| Crystal | Space group | Case | Functional | Computed direct gap Eg,dir [eV] | experiment |
|---|---|---|---|---|---|
| ordered W0.5Mo0.5S2 | C2/m | under 3 GPa pressure | r2SCAN+rVV10 | 1.641 | W0.5Mo0.5S2 (alloy, P63/mmc) at ambient pressure: smallest direct gap 1.85 eV (photoluminescence) |
| rock-salt LiCl | Fm-3m | - | GW (G0W0 from PBE) | 9.255 | band gap 9.4 eV |